First-principles data

[r2SCAN+U] trigonal cerium silver manganese fluoride CeAgMnF6 in P-31c, #163: net magnetization = 0.49 T
[B3LYP] H-phase Ti2CS: polycrystalline shear modulus G = 125 GPa, E (polycrystalline average) = 305 GPa, orientation-averaged Poisson's ratio = 0.218, C11 = 324 GPa, C12 = 115 GPa, C13 = 93.9 GPa; vs experimental value: shear modulus 125 GPa (211 MAX phase), Young's modulus 292 GPa (hexagonal MAX phase, polycrystal, 298 K, sound velocities), Poisson's ratio 0.16 (ultrasonic pulse-echo sound velocities)
[DFT-HSE06] cubic intermetallic PtAlSn in F-43m, #216: E_form = -0.78 eV atom⁻¹
[DFT-r2SCAN] tetragonal yttrium zirconium manganese germanide YZrMn4Ge4 in P4/mmm, #123: maximum spin moment within an atomic sphere = 3.41 μ_B, avg. spin splitting (VBM − 1 eV to VBM) = 0.126 eV, average spin splitting within 1 eV above the conduction band minimum = 0.15 eV, maximal spin polarization P of the charge current = 15 %, relative energy of the lowest-lying non-altermagnetic spin structure (lowest altermagnet taken as zero) = 9.6 meV per magnetic atom
[rigid-ion Morse (force field)] orthorhombic lithium magnesium iron oxide LiMgFeO3 in Imm2, #44, +1.5% uniaxial strain parallel to [001]: cell volume per atom = 8.9 Å³/atom
[DFT-r2SCAN] TmCoIn5 in P4/mmm: unscreened Drude plasma frequency ħω_p = 4.43 eV, smallest principal value of unscreened ħω_p = 3.57 eV, energy of the lowest plasmon mode = 12.62 eV, fraction of incident sunlight absorbed by an opaque specimen = 39 %, visible light transmittance of a 10 nm film = 11 %, spectral width of the hyperbolic regime = 0.00 eV
[r2SCAN+rVV10 with HSE06 band edges] triclinic Bi4(P2Se6)3 in P-1, #2, H_i defect, at the defect's most favorable μ limit: defect formation energy at mid-gap = 0.99 eV
[DFT-r2SCAN] orthorhombic intermetallic TaSn2 in Fddd, #70, at T = 300 K: median mean free path of heat carriers = 44 nm, median speed of heat-carrying phonons = 2.1 km s⁻¹, median lifetime of the phonons responsible for heat conduction = 19 ps
[DFT-r2SCAN] tetragonal intermetallic CaPd2Al9 in I41/amd, #141: minimum Pd–Al interatomic distance = 2.61 Å, minimum Ca–Al interatomic distance = 3.33 Å
[r2SCAN+rVV10 with HSE06 band edges] WS2/HfSSe vdW heterojunction (remark: this method failed a lab check: barrier for holes): valence band offset ΔE_v (positive if lower in WS2) = -0.339 eV
[PBEsol+SOC] orthorhombic CrNb2CN2 in Immm, #71, -3% biaxial strain parallel to (010): net spin moment = 0.00 μB per atom
[DFT-r2SCAN] tetragonal Nb4N3: free-carrier plasma frequency = 5.5 eV, root-mean-square Fermi velocity = 0.62 ×10⁶ m/s, D(E_F) including both spins = 0.35 per eV per atom, electron-phonon coupling strength = 0.88, electron–phonon transport coupling constant λ_tr = 1.21, λ_tr-weighted median phonon energy = 17 meV
[DFT-r2SCAN] tetragonal ordered Mg0.5Zn0.5O in I-42d, #122: elastic constant C11 = 163 GPa, elastic constant C12 = 123 GPa, elastic constant C13 = 123 GPa, elastic constant C33 = 169 GPa, elastic constant C44 = 75.8 GPa, elastic constant C66 = 75.5 GPa
[r2SCAN+SOC] tetragonal intermetallic Ta6FeRu in I4/mmm, #139: MAE/V = -1.12 MJ/m³, MCA energy = -0.92 meV per magnetic atom
[DFT-r2SCAN] CaYGa2Al2 in P-3m1: ħω_p = 3.58 eV, root-mean-square Fermi velocity = 5.87 ×10⁵ m/s, figure of merit ρ_0λ = 23.8 ×10⁻¹⁶ Ω m², ħω_p,min = 2.54 eV, ħω_p (max) = 3.99 eV, product of resistivity and electron mean free path along the most favourable axis = 19.4 ×10⁻¹⁶ Ω m²
[DFT-r2SCAN] monoclinic yttrium zirconium silicide Y2Zr3Si4 in P21/c, #14: cell volume per atom = 20.2 Å³/atom
[DFT-r2SCAN] tetragonal intermetallic Zr4RhCu in I422, #97: E_form = -0.36 eV atom⁻¹
[HSE06+SOC] GaSb/In0.0625Al0.4375Ga0.5Sb heterojunction on InAs(001): conduction band offset ΔE_c (positive if lower in GaSb) = 0.322 eV, valence band offset ΔE_v (positive if lower in In0.0625Al0.4375Ga0.5Sb) = 0.163 eV, calculated bandgap of GaSb = 0.610 eV, calculated bandgap of In0.0625Al0.4375Ga0.5Sb = 1.095 eV
[DFT (LDA)] cubic intermetallic LiTaOsSn in F-43m, #216: electron effective mass = 0.40 m_e
[r2SCAN+U] NixMg1−xWO4 (x = 0.875) in P2/c, #13, random substitutional alloy: average Ni–O bond length = 2.07 Å, average Mg–O bond length = 2.08 Å
[DFT (LDA)] Sc3CoIn2 in P4/mmm, +2.4% biaxial strain in the (110) plane: net spin moment = 0.02 μB per atom
[r2SCAN+SOC] jadeite (NaAlSi2O6) in C2/c, #15: spin splitting ΔE_VB = 0.00 meV, k-linear spin-splitting coefficient of the valence band = 0.00 eV Å, conduction-band spin splitting Δ_c = 0.00 meV, CB spin-splitting coefficient α = 0.00 eV Å
[DFT-r2SCAN] In3Ga5 in P4/mmm: distance between nearest gallium atoms = 2.88 Å, distance between nearest indium atoms = 3.15 Å
[DFT-r2SCAN] orthorhombic NiGe in Pnma, dilute B solute on Ge's site (remark: with a chemical potential of -0.23 eV for the replaced atom): solution energy relative to the elemental solute = 0.95 eV